| Crystal | Symmetry | System | Theory | Remark | Result | measured |
|---|---|---|---|---|---|---|
| triclinic C16H16Cl2GaNO3 | P-1 | - | hybrid DFT (HSE06) | - | calculated energy band gap 2.49 eV | - |
| tetragonal potassium mercury tin selenide K2HgSnSe4 | I-42m | at 2 GPa | hybrid DFT (HSE06) | - | calculated energy band gap 2.37 eV | K2HgSnSe4 (tetragonal) at ambient pressure: band gap 2.01 eV |
| A7 antimony | - | - | optB88-vdW | without LO-TO splitting | ω_max(Γ) 149 cm-1 | highest zone-centre phonon 150.8 cm⁻¹ (single crystal, 290 K, femtosecond pump-probe reflectivity) |
| orthorhombic intermetallic Y2Ag7 | Cmcm | - | DFT (r2SCAN) | - | lightness (L*) 82; a* coordinate in CIELAB color space 0.00; b* 7; CIE 1976 a,b chroma 7 | - |
| skippenite (Bi2Se2Te) | R-3m | - | TM | - | calculated energy band gap 0.86 eV | Bi2Se2Te (alloy, R-3m): band gap 0.25 eV (ARPES at 10-80 K) |
| monoclinic SrPb2O2Cl2 | C2/m | - | HSE06+BSE | - | ground-state direct-exciton binding energy 0.567 eV; photon energy of the first optically allowed exciton resonance 2.947 eV; refractive index at λ = 589 nm from the Bethe–Salpeter equation 2.230 | - |
| trigonal intermetallic Nb10Sn7 | P-31m | - | DFT (r2SCAN) | - | reflectivity at 450 nm 47 %; reflectivity at 550 nm 50 %; reflectivity at 633 nm 52 %; reflectivity at 650 nm 53 % | - |
| monoclinic scandium ruthenium telluride Sc4RuTe | P21/m | - | DFT (r2SCAN) | - | partial DOS of Sc 3d states at EF per eV and Sc atom 0.88; partial DOS of Ru 4d states at EF per eV and Ru atom 0.22; partial DOS of Te 5s states at EF per eV and Te atom 0.011; partial DOS of Te 5p states at EF per eV and Te atom 0.071 | - |
| ullmannite-type BiIrSe | - | N_Se | r2SCAN with HSE06 band edges | - | unpaired-spin count for q = +3 0.00; unpaired-spin count for q = +1 0.00; unpaired-spin count for q = 0 1; unpaired-spin count for q = -1 0.00 | - |
| double perovskite La2NiPtO6 | - | 300 K | r2SCAN+U | - | frequency at 50% cumulative lattice thermal conductivity 51 cm-1; frequency at 90% cumulative lattice thermal conductivity 145 cm-1 | - |
| monoclinic strontium silver gallium fluoride SrAg2GaF8 | P2/m | - | DFT (r2SCAN) | - | energy above the ground-state hull 64 meV per atom; atomisation energy per atom 3.97 eV atom⁻¹; volumetric mass density 5.13 g/cm³ | - |
| Sr2Fe3O3S2 | Pbam | at 300 K | DFT (r2SCAN) | - | lattice thermal conductivity κL in the a direction 1.3 W/m-K; κL,b 1.2 W/m-K; c-axis phonon thermal conductivity kph 2.2 W/m-K | - |